InAl3P4 (Amm2) was studied in GW (G0W0 from LDA), where its calculated energy gap equals 2.08 eV.
Within vdW-DF3-opt2, CsSbS2 (P21/c) is found to have a calculated energy gap of 1.72 eV.
The (10-10) face of LaY2In6 intermetallic (P6/mmm, hexagonal) (7.4 Å thin film) was studied in r²SCAN, where its calculated energy gap equals 0.00 eV.
AgFeS2 (silver iron sulfide) (I-42d, tetragonal) was studied in HSE, where its calculated energy gap equals 1.88 eV. In the lab, AgFeS2 (I-42d) shows a band gap of 0.88 eV (nanostructure, optical measurements on nanowire ensembles).
Within GW (G0W0 from HSE06), Sn2TiO4 (tin titanium oxide) (P-3m1, trigonal) is found to have a calculated energy gap of 2.97 eV. In experiments on Sn2TiO4 (P42/mbc), the band gap is 1.5 eV (powder, surface photovoltage spectroscopy).
Within HSE, the (110) surface of chalcopyrite ZnSnN2 (I-42d) (10.0 Å film) is found to have a calculated energy gap of 1.39 eV.
Within mBEEF, As2 Cs1 H1 Mo1 O9 (P2_1/c, monoclinic) is found to have a calculated energy gap of 3.49 eV.
Ba2CuUO6 (barium copper uranium oxide) (I4/m, tetragonal) was studied in r²SCAN, where its calculated energy gap equals 1.28 eV.
Within HSEsol, Sr2Cu2Al intermetallic (R-3m, rhombohedral) ((0001) biaxial strain, ε = -1.2%) is found to have a calculated energy gap of 0.00 eV.
Within HSE06+D3(BJ), gray As ([11-20] axis strained by +4.5%, remaining dimensions unchanged) is found to have a calculated energy gap of 0.00 eV. When unstrained As (Cmce) is measured, the band gap is 0.29 eV (quoted from a scanning tunnelling study).
Within r2SCAN+rVV10, Ag2MgGaSe4 (silver magnesium gallium selenide) (I-4, tetragonal) is found to have a calculated energy gap of 0.00 eV.
Within HSE, WRu3 intermetallic (Pm-3m, cubic) is found to have a calculated energy gap of 0.00 eV.
Cu2Sc2STe3 (C2) (+1.5% biaxial strain in the (100) plane, other dimensions held) was studied in r2SCAN+D3(BJ), where its calculated energy gap equals 0.00 eV.
Within evGW0@PBEsol, Ba2AlTaO6 (Fm-3m) (at 5 GPa) is found to have a calculated energy gap of 5.59 eV.
A (11-20)-cut slab of C1 F2 Y2 (~7 Å thick, indexed on the ordered crystal's axes, outermost Y replaced by Sc) was studied in N12, where its calculated energy gap equals 1.69 eV.
cotunnite (PbCl2) was studied in SCAN, where its calculated energy gap equals 4.18 eV. In experiments on PbCl2 (Pnma), the band gap is 4.86 eV (orthorhombic, 5 K, from n=1 and n=2 excitons, assumed hydrogenic, exciton series).
La3CdO4 (lanthanum cadmium oxide) (R-3m, rhombohedral) (at the lattice parameters of Cm3CdO4) was studied in HSE, where its calculated energy gap equals 0.00 eV.
Pd2Au5In intermetallic (Pbam, orthorhombic) was studied in r²SCAN, where its calculated energy gap equals 0.00 eV.
Within HSE, F6 Ge1 Mn1 (Fm-3m, cubic) is found to have a calculated energy gap of 4.95 eV.
Within B3LYP, Bi1 P2 S7 Tl2 (C2/c, monoclinic) (geometry optimized at the r²SCAN+rVV10 level) (remark: it relaxed far from the starting structure) is found to have a calculated energy gap of 3.19 eV.
C2H9CoNO7P2 (P-1, triclinic) was studied in r2SCAN+U+rVV10, where its calculated energy gap equals 3.81 eV.
CaNi3Ga2 intermetallic (P6_3/mmc, hexagonal) was studied in r²SCAN, where its calculated energy gap equals 0.00 eV.
MgCoF5 (magnesium cobalt fluoride) (Immm, orthorhombic) was studied in r2SCAN+U, where its calculated energy gap equals 2.76 eV.
FeTi2Ga2 intermetallic (P4/mbm, tetragonal) ((001)-plane biaxial strain: +3%, cell clamped out of plane) was studied in r²SCAN (remark: doubtful), where its calculated energy gap equals 0.00 eV.